Calculations on RbNa(NH₂)₂ in Pnma with r2SCAN+rVV10 yield a Bader volume averaged over Rb sites of 26.0 Å^3, a Bader volume averaged over Na sites of 9.3 Å^3, a Bader volume averaged over N sites of 20.3 Å^3 and a Bader volume averaged over H sites of 4.8 Å^3.

With optB86b-vdW, we obtain for PtNiF₂ in R3̄m (remark: doubtful: it includes the strain energy of another functional's geometry) a formation energy from the elements of -0.8 eV atom⁻¹.

With r2SCAN shifted to the HSE06 gap + SOC, we obtain for LuPoBr in Pmmn a theoretical absorption threshold measured from the band-gap energy of 1.01 eV, a direct optical absorption onset E_onset at 10 μm⁻¹ of 2.38 eV, an absorption coefficient at 589 nm from direct transitions of 2.7 per μm and an ideal PCE at 0.5 μm absorber thickness (direct transitions only) of 9.7 %.

With r2SCAN+rVV10, we obtain for MgInBi in F4̄3m an interband part of Im ε(ω) at a photon energy of 3 eV of 5.1 and an interband part of Im ε(ω) at a photon energy of 5 eV of 5.8.

With r2SCAN, we obtain for L21 TmAu₂In a L* value of 91, a CIE a* of -4, a CIELAB b* of 15 and a C* value in CIELAB color space of 16.

With r2SCAN+U+rVV10, we obtain for RbFeBr₃ in C2/c a shortest Fe–Br bond length of 2.58 Å and a shortest Rb–Br bond length of 3.56 Å.

With HSE06, we obtain for TiNb₃CN₃ in R3m a theoretical electronic band gap of 0.0 eV.

In the lab, B (R-3m) shows a volume of 7.84 Å³/atom (297 K, diffraction). Calculations on B in C2 (no spin) with r2SCAN yield an average volume per atom of 7 Å³/atom.

With r2SCAN, we obtain for Al2Si2O7 in C2/c a square root of the a-axis mean-square displacement of O at 298 K of 0.078 Å, an rms vibrational amplitude of O in the b direction at 298 K of 0.074 Å and an rms displacement of O along c at 298 K of 0.074 Å.

Calculations on LiLa7Ni8O16(O2)8 in P1 with r2SCAN+U yield a D_calc of 5.22 g/cc and a signed distance to the hull of all other phases (positive above) of 216 meV atom⁻¹.

With SCAN, we obtain for face-centered cubic platinum a total magnetic moment per atom of 0.3 μ_B/atom.

Calculations on VMnRu in I4mm with r2SCAN yield an average volume per atom of 14 Å³/atom.

Calculations on C₆H₆Br₂Cl₂CuN₄ in P2₁/c with HSE06 yield a largest unsigned sphere-projected magnetic moment among copper sites of 0.71 Bohr magnetons.

With r2SCAN+rVV10, we obtain for C12H32N2O20P4Sn6 in P-1 an incompressibility of 25 GPa.

With r2SCAN, we obtain for Y₃CoCu in C2/m an elastic constant C11 of 86.1 GPa, an elastic constant C12 of 18.1 GPa, an elastic constant C13 of 38.3 GPa, an elastic constant C22 of 86.4 GPa, an elastic constant C23 of 39.0 GPa and an elastic constant C33 of 96.7 GPa.

With r2SCAN, we obtain for BaSrSnGe in Amm2 a maximum ρλ over the transport axes of 87.8 ×10⁻¹⁶ Ω m².

With r2SCAN, we obtain for D022 CrNi₃ a L* value of 85, a CIE a* of -1, a CIELAB b* of 1 and a C* value in CIELAB color space of 2.

With r2SCAN + SOC, we obtain for TlTmS₂ in R3̄m a Seebeck coefficient along a at zero doping and T = 900 K of 83 uV/K and an undoped c-axis Seebeck coefficient at 900 K of 494 uV/K.

With PBEsol, we obtain for Ba10CaLa in I4/mmm (-2% biaxial strain in the (100) plane) a near-Fermi-level density of states (DOS, window half-width ≈ 0.4 eV) of 1.469 states/eV per atom, an E_strain of 3.579 meV atom⁻¹ and an average in-plane stress (tensile positive) of -0.547 GPa.

Calculations on Ca₃NiAl₃Sn₂ in P6̄2m with r2SCAN yield a real relative permittivity (n² − k²) at 633 nm of -1.8 and an ε″(633 nm) of 26.

With r2SCAN, we obtain for the (100) face of ScHf₃C₃N in I4mm a specific surface energy of 1.7 J m-2.

Calculations on MnRu₃ in Imm2 with r2SCAN yield a largest sphere-integrated spin magnetisation of 3.27 Bohr magnetons.

Calculations on Nb₃Fe₈Ir in P3m1 with r2SCAN + SOC yield a μ₀M_spin of 1.33 T.

With r2SCAN+rVV10, we obtain for tungsten sulfoselenide (WSeS) in P6̄m2 (T = 300 K) a 100 × F_cubic/F_harmonic at classical thermal displacements of 12, a percent of heat-carrying phonon scattering due to four-phonon processes of 5 and a coherence contribution to lattice thermal conductivity in percent of 0.00.